DFT results

When PtCr6Si (Pm-3, cubic) is calculated with r2SCAN, the cell volume per atom is 14 Å^3/atom.
When fluorite-type lanthanum dihydride ((001) biaxial strain, ε = -1%) is calculated with PET-MAD-S 1.6 (machine-learned potential), the cell volume per atom is 15 Å^3/atom. Measurements on unstrained LaH2 (Fm-3m) find a volume of 15.17 Å³/atom (diffraction).
When ZnLa (Pm-3m, cubic) is calculated with PET-OMAD-S (machine-learned potential), the cell volume per atom is 25 Å^3/atom. As measured, ZnLa (Pm-3m) has a volume of 26.37 Å³/atom (diffraction).
We ran r2SCAN on Be4CrV (P-3m1, trigonal) and found that its cell volume per atom is 10 Å^3/atom.
We ran PBEsol on AlIn2As3 (I-4m2, tetragonal) and found that its cell volume per atom is 26 Å^3/atom.
We ran HSE06+D3 on Li3AuO2 (Ibam) and found that its cell volume per atom is 10 Å^3/atom.
We ran r2SCAN on Na2KB3O6 (P2_1/c, monoclinic) and found that its cell volume per atom is 12 Å^3/atom.
We ran PBEsol on Y2C (yttrium hypocarbide) (R-3m, rhombohedral) (uniaxial [0001] strain of +1.5%) and found that its cell volume per atom is 23 Å^3/atom. In the lab, unstrained Y2C (R-3m) shows a volume of 22.71 Å³/atom (diffraction).
When CaO (calcia) is calculated with PET-MAD-S 1.6 (machine-learned potential), the cell volume per atom is 14 Å^3/atom. As measured, it has a volume of 13.97 Å³/atom (293 K, diffraction).
We ran SevenNet-l3i5 (machine-learned potential) on Li2NbPO6 (R3) and found that its cell volume per atom is 10 Å^3/atom.
We ran r2SCAN on HgCdSe2 (P3m1) and found that its cell volume per atom is 29 Å^3/atom.
We ran PBE on Ni3Ti2LiSb3 (Imm2, orthorhombic) (spin-paired calculation) and found that its cell volume per atom is 17 Å^3/atom.
We ran HSE06 on Sr3N2Te (Pnma) and found that its cell volume per atom is 25 Å^3/atom.
When O3-RhNaO2 (R-3m, rhombohedral) ((0001) biaxial strain, ε = -3%) is calculated with revPBE, the cell volume per atom is 11 Å^3/atom. As measured, unstrained RhNaO2 (R-3m) has a volume of 10.75 Å³/atom (diffraction).
When Al2Ga2PAs3 (Cm, monoclinic) is calculated with PBE+D3(BJ), the cell volume per atom is 23 Å^3/atom.
We ran r2SCAN on Zn5CdSr3O9 (Cc, monoclinic) and found that its cell volume per atom is 15 Å^3/atom.
We ran r2SCAN+rVV10 on Na5S2Br (P3m1) and found that its cell volume per atom is 26 Å^3/atom.
When Bi2Ni2TiMg (I-42d, tetragonal) is calculated with r2SCAN+rVV10, the cell volume per atom is 19 Å^3/atom.
We ran PET-OMat-S (machine-learned potential) on CoMoTa2 (Fm-3m, cubic) and found that its cell volume per atom is 16 Å^3/atom.
When AlGaIn2Se6 (P-6m2, hexagonal) is calculated with PBE, the cell volume per atom is 26 Å^3/atom.
We ran PBE on AlB2 (aluminium diboride) (P6/mmm, hexagonal) and found that its cell volume per atom is 9 Å^3/atom.
We ran r2SCAN on Ge3C (P-4m2, tetragonal) and found that its cell volume per atom is 17 Å^3/atom.
We ran r2SCAN on CoMnSi (Ima2, orthorhombic) and found that its cell volume per atom is 12 Å^3/atom. In experiments on CoMnSi (Pnma), the volume is 12.27 Å³/atom (diffraction).
We ran PBEsol on beta-cristobalite silicon dioxide (I-42d, tetragonal) (uniaxial [001] strain of -2%) and found that its cell volume per atom is 15 Å^3/atom. Measurements on unstrained SiO2 (P3221) find a volume of 13.03 Å³/atom (diffraction).
When Au2S (aurous sulfide) (Pn-3m, cubic) ((001) biaxial strain, ε = -1%) is calculated with r2SCAN, the cell volume per atom is 24 Å^3/atom. Experimentally, unstrained Au2S (Pn-3m) has a volume of 21.09 Å³/atom (diffraction).
When GaPtHf (P6_3mc, hexagonal) is calculated with r2SCAN, the cell volume per atom is 19 Å^3/atom.
When AcAg2BS4 (I-42m, tetragonal) is calculated with r2SCAN, the cell volume per atom is 20 Å^3/atom.
We ran rev-vdW-DF2 on ScAgSe2 (P-3m1) (+0.75% biaxial strain in the (0001) plane) and found that its cell volume per atom is 22 Å^3/atom.
We ran r2SCAN on Pb2EuLi5 (P4/mmm, tetragonal) and found that its cell volume per atom is 21 Å^3/atom.
When K2WO4 (potassium wolframate) (Fd-3m, cubic) is calculated with r2SCAN, the cell volume per atom is 18 Å^3/atom. In experiments on K2WO4 (C2/m), the volume is 18.36 Å³/atom (diffraction).
We ran PBE on MnCrO4 (Cmmm) and found that its cell volume per atom is 10 Å^3/atom. Experiment gives MnCrO4 (Cmcm) a volume of 12.84 Å³/atom (298 K, diffraction).
When WTeSe (C2/m, monoclinic) is calculated with optB86b-vdW, the cell volume per atom is 23 Å^3/atom.